First-principles data

Q: What does r2SCAN give for La₆CuZn in P4/mmm?
A: The volume is 31.8 Å³/atom.

Q: What does rev-vdW-DF2 give for Pb₃SnO₄ in Pm (+2% (001) biaxial strain)?
A: The volume is 19.8 Å³/atom.

Q: What does PBEsol give for CaBe₂P₂ in P3̄m1?
A: The formation energy is -0.77 eV/atom.

Task: estimate the r2SCAN+rVV10 result for ThRhBi in Pnma.
Answer: density 11.93 g/cm³, energy above competing phases 143 meV/atom and cohesive energy 5.72 eV/atom

Q: What does r2SCAN give for KAl(SO₄)₂ in P3̄?
A: The volume is 12.8 Å³/atom.
Experiment gives KAl(SO4)2 (P321) a volume of 12.72 Å³/atom (diffraction).

Q: What does PBEsol give for Ag3Sb in P-3m1?
A: The resistivity times mean free path, ρλ (along c) is 11.75 10⁻¹⁶ Ω m².

Task: estimate the r2SCAN result for Hf₂TiCS₂ in R3m.
Answer: energy above competing phases 17 meV/atom and states at Fermi level 0.08 per eV per atom

Q: What does GW (G₀W₀@r2SCAN) give for LiAgAl₂S₄ in Pc (start: r²SCAN)?
A: The theoretical band gap is 4.51 eV.

Task: estimate the PBEsol result for tetragonal ZrH₂ (uniaxial strain ∥ [100]: -1.2%).
Answer: resistivity at 300 K 14.0 μΩ cm

Task: estimate the r2SCAN+rVV10 result for Rb₂LiCuCl₆ in P3̄m1.
Answer: density 3.12 g/cm³, energy above competing phases -1 meV/atom and cohesive energy 3.17 eV/atom

Task: estimate the r2SCAN result for Pt₅InGe in P4/mmm.
Answer: volume 16.3 Å³/atom

Q: What does r2SCAN give for SrNiAl4 in Cmcm?
A: The bulk modulus is 72 GPa.

Task: estimate the PBE+D3 result for rock-salt LiCl in Fm3̄m (under 7.5 GPa).
Answer: volume 14.2 Å³/atom
As measured, LiCl (Fm-3m) at ambient pressure has a volume of 17.00 Å³/atom (diffraction).

Q: What does r2SCAN+D4 give for Sb₃AsS₆ in Pmc2₁?
A: The density is 4.33 g/cm³ and the energy above competing phases is 21 meV/atom.

Q: What does r2SCAN+U+rVV10 give for Mn₃TeO₆ in R3̄?
A: The formation energy is -1.79 eV/atom.

Q: What does r2SCAN+U give for CrReO3F3 in P1?
A: The formation energy is -2.32 eV/atom.

Task: estimate the r2SCAN result for NaMnGa2As in P4/nmm.
Answer: density 4.91 g/cm³, energy above competing phases 63 meV/atom, cohesive energy 2.94 eV/atom and states at Fermi level 0.30 per eV per atom

Task: estimate the r2SCAN result for Ba₂In₃Ga₅ in P4̄m2.
Answer: volume 25.1 Å³/atom

Q: What does PET-OMat-S (machine-learned potential) give for InBN₂ in P4̄m2?
A: The volume is 10.2 Å³/atom.

Q: What does PBEsol give for PdMgF6 in R-3?
A: The density is 4.206 g/cm³, the mean distance to the nearest neighbour is 1.923 Å, the lattice constant a is 4.978 Å, the lattice constant c is 13.50 Å and the mean distance from the Mg site to its 6 nearest neighbours is 1.992 Å.
Experimentally, it has a density of 4.21 g/cm³ (LiSbF6 type, X-ray) and a = 4.98, c = 13.48 Å (LiSbF6 type).

Q: What does PBEsol give for TiCoBi in F-43m?
A: The bulk modulus is 138 GPa.

Task: estimate the PBE result for SiS₂ in Fdd2.
Answer: magnetic moment 0.00 μB/atom

Q: What does r2SCAN+rVV10 give for AgAlS₂ in R3̄m?
A: The density is 4.81 g/cm³, the energy above competing phases is 80 meV/atom and the cohesive energy is 4.08 eV/atom.
Experimentally, AgAlS2 (chalcopyrite, I-42d) has a density of 3.94 g/cm³.

Q: What does PBEsol give for ScInN₂ in R3̄m?
A: The elastic Debye temperature is 593.8 K.

Q: What does PBEsol give for RuAl in P6̄m2?
A: The density of states within about 0.2 eV of the Fermi level is 0.554 states/eV per atom, the mean Fermi velocity is 6.027 10⁵ m/s, the Drude plasma energy (mean over directions) is 7.240 eV, the Drude plasma energy (in the basal plane) is 5.198 eV, the Drude plasma energy (along c) is 10.16 eV and the resistivity times mean free path, ρλ (mean over directions) is 7.843 10⁻¹⁶ Ω m².

Q: What does r2SCAN+rVV10 give for LiSbTe₂ in R3̄m?
A: The volume is 28.1 Å³/atom.

Q: What does r2SCAN give for LiMgPdSn in F-43m?
A: The resistivity at 300 K of a square wire 8 nm wide in r2SCAN is 20.6 μΩ cm.

Q: What does r2SCAN+rVV10 give for LuB₂C in Pbam?
A: The spin polarisation of the current, negative for the minority spin is 0.0 %, the root-mean-square Fermi velocity is 5.99 10⁵ m/s, the lowest plasma frequency of any direction is 3.42 eV, the resistivity times mean free path is 18.4 10⁻¹⁶ Ω m², the resistivity times mean free path, along the best axis is 13.0 10⁻¹⁶ Ω m² and the resistivity times mean free path, along the worst axis is 28.8 10⁻¹⁶ Ω m².

Q: What does r2SCAN+rVV10 give for BaRu₂O₆ in Fm3̄m?
A: The magnetic moment is 0.00 μB/atom.

Q: What does PBEsol give for Li₈Se₃O in Pm3̄m?
A: The mean electronic relative permittivity is 4.301, the long-wavelength refractive index (mean over directions) is 2.074 and the birefringence (extraordinary less ordinary index) is 0.000.

Task: estimate the r2SCAN result for BeO in Cmc21.
Answer: formation energy -2.97 eV/atom
As measured, BeO (bromellite, P63mc) has a formation enthalpy of -598.7 kJ/mol, or -3.1027 eV/atom (298 K).

Task: estimate the a learned potential, quasi-harmonic to first order, on a structure that the potential relaxed and DFT didn't result for YCd2 in P6/mmm.
Answer: mean linear thermal expansion at 300 K by a learned potential 15.7 10⁻⁶/K, mean Grüneisen parameter at 300 K by a learned potential 1.66, thermal pressure coefficient at 300 K by a learned potential 2.81 MPa/K, thermal expansion along a at 300 K by a learned potential 5.4 10⁻⁶/K, thermal expansion along b at 300 K by a learned potential 5.4 10⁻⁶/K and thermal expansion along c at 300 K by a learned potential 36.3 10⁻⁶/K